cubic Cr2Ir (Fd-3m) was studied in r2SCAN, where its E_f equals 0.05 eV atom⁻¹. Within optB86b-vdW, tetragonal Y2InGe2 (P4/mbm) is found to have a cell volume per atom of 22.5 Å³/atom. Within PBEsol, orthorhombic La2Pt8P (Amm2) is found to have an E_f of -0.93 eV atom⁻¹. Within r2SCAN+rVV10, Ca5As4 (Cmce) (remark: without LO-TO splitting) is found to have a top zone-centre optical mode of 248 1/cm. Within SCAN+rVV10, zinc blende ZnS (F-43m) (-2% axial strain in the [001] direction) is found to have a cell volume per atom of 19.1 Å³/atom. In experiments on unstrained ZnS (F-43m), the volume is 19.84 Å³/atom (diffraction). Within r2SCAN, VFe4Zn (F-43m) is found to have a net magnetization of 1.17 μ_B/atom. monoclinic C15H18N2O3 (P2_1) was studied in r2SCAN+rVV10, where its avg. Bader charge (C) equals 0.28 e, its avg. Bader charge (H) equals 0.13 e, its avg. Bader charge (O) equals -1.26 e and its avg. Bader charge (N) equals -1.33 e. Within r2SCAN with HSE06 band edges, the Sm(Bi) defect in kyawthuite (bismuth antimonate) (Δμ at the growth limit of lowest defect ΔH_f) (remark: further charges may be stable) is found to have a formation energy with the Fermi level at midgap of 0.51 eV. monoclinic Li2Sr2ZrS5 (C2/m) was studied in r2SCAN, where its E_f equals -2.00 eV atom⁻¹. trigonal LiCdScF6 (P-31c) was studied in r2SCAN, where its theoretical band gap equals 6.28 eV. Within HSE06+SOC, cubic Sc3TlC (Pm-3m) is found to have an intrinsic Seebeck coefficient at 300 K with DOS scattering of 24 μV/K, an intrinsic Seebeck coefficient at 600 K with DOS scattering of 23 μV/K and an intrinsic Seebeck coefficient at 900 K with DOS scattering of 28 μV/K. Within r2SCAN, at 300 K with vibrations, fergusonite samarium niobate is found to have a phonon-corrected volume V at 300 K from the r2SCAN meta-GGA of 13.12 Å³/atom. Within r2SCAN shifted to the HSE06 gap, NdAsO4 (I41/a) is found to have an ordinary refractive index at 589 nm of 1.90 and an index of refraction along c at a wavelength of 589 nm of 1.88. Within r2SCAN+rVV10, trigonal palladium thiophosphate (P-3m1) is found to have a mass density of 3.57 g/cm3 and an atomization energy per atom of 3.84 eV atom⁻¹. Within r2SCAN, triclinic Gd4Zr3O12 (P-1) (for T = 600 K) is found to have a phonon thermal conductivity of 3.2 W/mK, a lattice thermal conductivity κ_l in the absence of isotopic disorder of 3.2 W/mK, a lattice thermal conductivity at a crystallite size of 100 nm of 2.5 W/mK, a lattice thermal diffusivity of 1.1 mm²/s, an isochoric heat capacity per unit volume of 2.84 MJ/(m³ K) and an anharmonic linewidth/frequency (heat-capacity-weighted, %) of 4.7. tetragonal Ba3In2Zn (P4/mmm) was studied in PET-OMAD-S (machine-learned potential), where its E_f equals -0.31 eV atom⁻¹. The neutral V(Cu) defect in orthorhombic CuTiZrS4 (Imma) (calculated in a cell of 28 atoms) was studied in GFN1-xTB (tight binding), where its density of states N(E) averaged over approximately E_F ± 0.4 eV equals 1.293 states/eV per atom. Within r2SCAN, orthorhombic ordered Ba0.1875Sr0.8125 (Amm2) is found to have an elastic stiffness constant C44 of 2.4 GPa, an elastic stiffness constant C55 of 11.7 GPa and an elastic stiffness constant C66 of 11.6 GPa. hexagonal Sc3In (P63/mmc) was studied in vdW-DF-cx, where its Sc spin moment equals 0.33 μB. Experimentally, it has an ordered moment of 0.051 μB (for Sc, magnetisation). orthorhombic K3NbO2S2 (Fmm2) was studied in r2SCAN+rVV10, where its splitting of the top two valence bands equals 0.34 eV. Within r2SCAN+SOC, tetragonal MgV2Rh3 (P4/mmm) is found to have a V orbital moment for magnetization along the c axis of 0.008 μB and a m_L(V) with spins along the a direction of -0.001 μB. Within r2SCAN+D3(BJ), C7H5Br2NO2 (P-1) (-1.5% uniaxial strain along [001]) (remark: doubtful) is found to have an electron effective mass m* of 5.66 m_e. Within r2SCAN, La2O2(SeO3) (Pc) is found to have a 5d-projected electron count per La site in the occupied bands of 1.2, an occupied La 5d band centre relative to the VBM of -2.01 eV, a 4f-projected electron count per La site in the occupied bands of 0.2, an occupied La 4f band centre relative to the VBM of -1.10 eV, a 4p-projected electron count per Se site in the occupied bands of 2.1 and an occupied Se 4p band centre relative to the VBM of -5.22 eV. Within r2SCAN, amorphous In84Sn11Al5 oxide (remark: a learned potential made the glass) is found to have a zero-frequency dielectric constant of 15.297.